Calculated properties

Co$_{6}$NiRh in No. 38 / r2SCAN / electronic DOS at the Fermi energy 0.85 per eV per atom
Tb3CuSiS7 in P63, at 600 K / r2SCAN / 50% thermal conductivity accumulation frequency at 100 nm grain size 44 cm⁻¹ / 90% thermal conductivity accumulation frequency at 100 nm grain size 114 cm⁻¹
MnRhPdAl in No. 119 / r2SCAN / Pd-site V$_{zz}$ 3.85 ×10²¹ V/m² / (V$_{xx}$ − V$_{yy}$)/V$_{zz}$ at the Pd site 0.00 / abs(C$_{Q}$) for Pd 61.4 MHz / highest ν$_{NQR}$(Pd) 18.4 MHz / Al-site V$_{zz}$ -0.24 ×10²¹ V/m² / (V$_{xx}$ − V$_{yy}$)/V$_{zz}$ at the Al site 0.00
Ba$_{5}$TiN$_{4}$F$_{2}$ in No. 38 / HSE06 / theoretical energy band gap 1.56 eV
NaInNpS4 in Imma, #74 / r2SCAN+rVV10 / energy above hull (E$_{hull}$) 87 meV per atom / atomization energy per atom 4.35 eV atom⁻¹ / ρ 4.73 g/cm^3 / spin-orbit-corrected formation energy per atom -1.343 eV atom⁻¹
TaCrFe4 in P-3m1, #164 / r2SCAN / magnetization M 0.89 μ_B/atom
tetragonal Rb$_{2}$TeI$_{6}$ in No. 128, (112) face, outermost layer a half-occupied layer of I, subsurface a half-occupied layer of I and I / r2SCAN+rVV10 / scalar surface stress ½ Tr f (positive if tensile) 0.0 N/m
ZrSnO$_{4}$ in No. 65 / G0W0 with the Bethe-Salpeter equation (from r2SCAN) / theoretical optical band gap (G0W0-BSE) 4.09 eV / lowest zero-momentum exciton energy E$_{X}$ (G0W0/BSE) 4.09 eV / theoretical exciton binding energy included in the optical gap 0.27 eV
Rb3GdSi2O7 in P63/mmc / r2SCAN / cell volume per atom 16.5 Å³ per atom
B33 HfPt / rev-vdW-DF2 / E$_{f}$ -1.14 eV atom⁻¹ [measured: formation enthalpy = -226 kJ/mol (experimental value quoted from Gachon et al.)]
BaLaNO in R3m, -2.4% biaxial strain in the (0001) plane, other dimensions held / r2SCAN / theoretical lowest direct bandgap 0.992 eV
ordered Cd$_{0.6}$Zn$_{0.4}$Se$_{0.6}$S$_{0.2}$Te$_{0.2}$ in No. 8 / r2SCAN / cell volume per atom 26.6 Å³ per atom
Zr$_{4}$MoZn$_{3}$ in No. 229 / r2SCAN / bulk modulus B 124 GPa
MnRh$_{3}$Ga$_{4}$ in No. 123 / r2SCAN / average QTAIM atomic volume of Mn 12.8 Å3 / average QTAIM atomic volume of Rh 16.3 Å3 / average QTAIM atomic volume of Ga 11.9 Å3
SrAu$_{2}$(SO$_{4}$)$_{4}$ in No. 12 / r2SCAN / B/G ratio 1.35 / longitudinal sound velocity v$_{L}$ 3.42 km/s / shear sound velocity 2.09 km/s / average sound velocity 2.30 km/s / Debye temperature θ$_{D}$ 276 K / minimum lattice contribution to the thermal conductivity 0.69 W/m·K
V$_{2}$OF$_{8}$ in No. 13 / r2SCAN+rVV10 / O-site V$_{zz}$ 2.24 ×10²¹ V/m² / (V$_{xx}$ − V$_{yy}$)/V$_{zz}$ at the O site 0.49 / abs(C$_{Q}$) for O 1.39 MHz / highest ν$_{NQR}$(O) 0.399 MHz
Li$_{2}$Mg$_{3}$H$_{8}$ in No. 64 / r2SCAN / electron effective mass m* 0.55 m₀
AgCu$_{2}$NbSe$_{4}$ in No. 111, at 300 K / r2SCAN+rVV10 / κ$_{L}$ along a 4.5 W/m·K / κ$_{L}$,b 4.5 W/m·K / κ$_{lat}$ (c axis) 3.1 W/m·K
Ru$_{7}$B$_{3}$ in No. 186 / linear response in r2SCAN / electron-phonon mass enhancement parameter λ at the r2SCAN level 0.95 [measured: electron–phonon coupling constant = 0.48 (hexagonal Ru7B3, ceramic, by McMillan's formula, specific heat and Tc)]
MoCr$_{4}$Ga in No. 216 / r2SCAN / shear modulus G 103 GPa / E 270 GPa / Poisson's coefficient ν 0.31 / ρ 8.19 g/cm^3 / bulk modulus (K) 240 GPa / A$_{U}$ 0.06
PuNiC$_{2}$ in No. 38, (010) face, 9.0 Å film / HSE06 / N(E) within ~0.2 eV of E$_{F}$ 0.213 states/eV per atom / spin polarization ratio near the Fermi energy 11.79 % / max. atomic spin moment m$_{s}$ 4.598 μ_B
β-GaTe, neutral tellurium vacancy, Te-rich / r2SCAN+rVV10 / formation energy without structural relaxation 3.26 eV / change in net magnetisation 0.0 μ_B
NbCo2B2 in Cmc21 / r2SCAN / highest spin moment in any atom-centred sphere 0.70 μ_B
BaAgAuS2 in Cmme / r2SCAN / Ag root mean square displacement (1D RMSD) at 0 K 0.053 Å / Ba root mean square displacement (1D RMSD) at 0 K 0.045 Å / Au root mean square displacement (1D RMSD) at 0 K 0.041 Å / S root mean square displacement (1D RMSD) at 0 K 0.058 Å